Computed values

KRhUS3 (Cmcm); r²SCAN; magnetic moment: 0.17 μB per atom
CaTi2Nb4N10 (Cm, No. 8); r²SCAN; volume: 12.2 Å³ per atom
SrAu11Zn (C2/m); r²SCAN; plasma frequency: 5.43 eV; rms Fermi velocity: 8.91 ×10⁵ m/s; resistivity times mean free path: 15.6 ×10⁻¹⁶ Ω m²; lowest plasma frequency: 4.84 eV; highest plasma frequency: 5.87 eV; resistivity times mean free path along best axis: 13.9 ×10⁻¹⁶ Ω m²
CsV(SO4)2 (P-3), at 300 K; r2SCAN+U; cubic forces at classical thermal displacements percent of harmonic: 14
Ag2TeBr6 (R-3, No. 148), R3 order with 33% unlike pairs; rev-vdW-DF2; volume: 27.2 Å³ per atom
PbSnO3 (P4/mbm, No. 127); GGA-PBEsol; volume: 13.5 Å³ per atom; vs experiment: PbSnO3 (Fd-3m): volume = 15.39 Å³/atom (diffraction)
Ag2Mo2O7 (C2/m, No. 12); r²SCAN; mean Bader charge (Ag): 0.81 e; mean Bader charge (Mo): 2.70 e; mean Bader charge (O): -1.00 e
Lu2CoAl3 (P63/mmc, No. 194); r²SCAN; formation energy: -0.51 eV per atom